orthorhombic copper zinc silicon selenide was studied in HSE06 hybrid DFT, where its calculated direct band gap equals 1.69 eV and its calculated band gap including spin-orbit coupling equals 1.65 eV. In the lab, Cu2ZnSiSe4 (Pmn21) shows a smallest direct gap of 2.35 eV (wurtz-stannite, 300 K) and a band gap of 2.35 eV (roughly, a direct gap, at room temperature, by electrolyte electroreflectance, on a single crystal).
δ-TiH2 (space group Fm-3m) was studied in r2SCAN meta-GGA, where its plasma frequency equals 3.08 eV, its root mean square (RMS) electron velocity on the Fermi surface equals 2.31 ×10⁵ m/s, its interconnect figure of merit ρλ equals 13.0 ×10⁻¹⁶ Ω m² and its spin polarisation of the current equals 3 %.
Within HSE06 hybrid DFT, suredaite (PbSnS3) is found to have a calculated direct band gap of 1.65 eV, a calculated band gap including spin-orbit coupling of 1.56 eV and a calculated lowest direct energy gap with spin–orbit effects of 1.61 eV. As measured, it has a band gap of 1.05 eV (orthorhombic).
VP2O7 (space group P-1) was studied in r2SCAN+U, where its valence band effective density of states N_v at 300 K equals 4.3e+20 cm^-3, its spacing between the uppermost valence band and the next one of like spin equals 0.06 eV and its ΔE to VB top of opposite spin equals 1.23 eV.
monoclinic Ba2Pd6AuGe (space group C2/m) was studied in r2SCAN meta-GGA, where its magnitude of C_Q(Ge) equals 62.7 MHz and its highest-frequency Ge NQR line equals 10.4 MHz.
cubic Nb3Al2N (space group P4132) was studied in r2SCAN meta-GGA, where its vibrational free energy at 50 K equals 52 meV atom⁻¹, its vibrational free energy at 100 K equals 51 meV atom⁻¹, its vibrational free energy at 200 K equals 41 meV atom⁻¹, its vibrational free energy at 298 K equals 22 meV atom⁻¹, its vibrational free energy at 600 K equals -74 meV atom⁻¹ and its vibrational free energy at 1000 K equals -259 meV atom⁻¹.
A neutral lanthanum interstitial (La_i) in monoclinic SrLa3Al8 (space group Cm) (36-atom simulation cell, with respect to the elemental phases) was studied in AM05 (remark: doubtful: it includes the strain energy of another functional's geometry), where its E_form equals 4.6 eV.
tetragonal Mg2AgSn (space group P4/mmm) was studied in r2SCAN meta-GGA, where its density of states at the Fermi level with spin-orbit coupling equals 0.33 per eV per atom.
Within HSE06 hybrid DFT, monoclinic Cd4Zn3SeS6 (space group C2) (intermediate pair) is found to have a calculated largest E_g near the Fermi energy of 2.234 eV, a calculated electronic gap between occupied and empty levels of 2.234 eV and an E_int of the pair (< 0 for attraction) of 0.004 eV.
Within r2SCAN+rVV10, monoclinic TCNE (C6N4) (space group P21/c) is found to have a shear modulus of elasticity of 5 GPa and a modulus of elasticity of 14 GPa.
Within r2SCAN+rVV10, monoclinic CsNaZnTe2 (space group C2/c) is found to have a cell volume per atom of 36 Å3/atom.
MoPt3Ni (space group C2/c) was studied in PET-OMat-S (machine-learned potential), where its modulus of rigidity (Hill average) equals 94.72 GPa, its aggregate Young's modulus Y (VRH) equals 251.2 GPa, its ν_VRH equals 0.326, its speed of sound (longitudinal, polycrystalline) equals 4.668 km s⁻¹, its v_t (polycrystal) equals 2.372 km s⁻¹ and its Debye temperature from elastic constants equals 323.9 K.
B3 beryllium telluride was studied in HSE06 hybrid DFT, where its cell volume per atom equals 22 Å3/atom.
Within HSE06+SOC, n-type carriers in rhombohedral AlSiTe (space group R-3m) is found to have a (PF/τ)_max (300 K) of 21 ×10¹⁰ W/(m K² s), a (PF/τ)_max (600 K) of 59 ×10¹⁰ W/(m K² s) and a (PF/τ)_max (900 K) of 100 ×10¹⁰ W/(m K² s).
orthorhombic Tm2Au (space group Pnma) was studied in r2SCAN meta-GGA, where its density of states at the Fermi level with spin-orbit coupling equals 0.70 per eV per atom.
tetragonal In4NP2Sb (space group P-4m2) was studied in DFT (PBEsol) (remark: without LO-TO splitting), where its highest-frequency Γ mode without LO–TO splitting equals 377 cm⁻¹.
The (11-20) surface plane of rhombohedral Ni2GaSbO6 (space group R3) (O-terminated, with O, O and Ni2GaSb beneath, from the bulk band edges) was studied in r2SCAN+U, where its surface electron affinity (EA) equals 5.5 eV.
Within r2SCAN meta-GGA, BaMg2GaGe (space group I4mm) is found to have a formation energy of -0.5 eV per atom.
Within r2SCAN meta-GGA, monoclinic Y6InSe3S2 (space group C2/m) is found to have a number of electrons in occupied 4d states per Y atom of 2.1, a number of electrons in occupied 5s states per In atom of 1.2, an indium 5s band centre (filled states only, Fermi level at zero) of -5.72 eV, a number of electrons in occupied 5p states per In atom of 2.5, an indium 5p band centre (filled states only, Fermi level at zero) of -1.40 eV and a number of electrons in occupied 4p states per Se atom of 4.6.
Within DFT (PBEsol), trigonal CsKNaSb (space group P-3m1) (-4.5% uniaxial strain parallel to [11-20]) is found to have a lowest ω_opt(Γ) (< 0 if imaginary) of 34.92 cm⁻¹.
Within r2SCAN meta-GGA, rhombohedral Co3Ni2Cu2 (space group R3m) (at 6 GPa) is found to have a volume strain ε_V of -2.830 %.
Within r2SCAN+U, orthorhombic Ba2NiF6 (space group Cmce) is found to have an electron m* (∥ b) of 5.1 m_0 and a c-axis electron effective mass of 5.1 m_0.
tetragonal Nb6MnFe (space group I4/mmm) was studied in r2SCAN meta-GGA, where its calculated VBM–CBM gap equals 0.0 eV.
Within r2SCAN meta-GGA, GaAlP2 (space group P-4m2) is found to have an average net Bader charge per Ga atom of 0.92 e, an average net Bader charge per Al atom of 2.19 e and an average net Bader charge per P atom of -1.55 e.
orthorhombic La3Gd5O12 (space group I212121) was studied in r2SCAN and HSE06 (remark: signs depend on the cell's orientation), where its piezoelectric charge constant (d14) equals -0.3 pC/N, its piezoelectric charge constant (d25) equals -0.1 pC/N and its piezoelectric charge constant (d36) equals -0.4 pC/N.
monoclinic K2Ca6Si4O15 (space group P2/c) was studied in r2SCAN meta-GGA, where its energy spacing of the two uppermost valence bands equals 0.00 eV.
Within r2SCAN shifted to the HSE06 gap, cubic aluminum trifluoride (AlF3) (space group Im-3) is found to have a threshold energy for direct absorption of 10 per micrometer of 11.31 eV, a direct absorption coefficient at 589 nm of 0.00 per μm and a η_max of an ideal 0.5 μm thick solar cell (direct transitions only) of 0.0 %.
Within r2SCAN meta-GGA, orthorhombic Pt2PdGa (space group Fmmm) is found to have a K_0 of 209 GPa.
rhombohedral ordered CaSe0.75S0.25 (space group R3m) was studied in r2SCAN+rVV10, where its formation energy equals -2.0 eV per atom.
tetragonal pentavanadium trisilicide was studied in r2SCAN+D4, where its net spin moment equals 0.0 Bohr magnetons per atom.
tetragonal TiNb2Ga4 (space group I4/mmm) was studied in r2SCAN meta-GGA, where its ρ × λ (worst axis) equals 43.8 ×10⁻¹⁶ Ω m².
orthorhombic ordered KLi2As0.5Sb0.5 (space group Pmm2) was studied in r2SCAN meta-GGA, where its calculated min. direct gap equals 1.167 eV.